Computed values

indium metal in Immm by GGA-PBEsol => volume per atom 25.7 Å3/atom; vs measured: In (I4/mmm): volume 25.49 Å³/atom (diffraction)
NaAgI$_{6}$ in P-1 by HSE06 => volume per atom 46.6 Å3/atom
Ni$_{4}$PdPt in C2/m by r²SCAN => volume per atom 12.2 Å3/atom
La4Ru2Cl in R-3m by r2SCAN+rVV10 => volume per atom 28.7 Å3/atom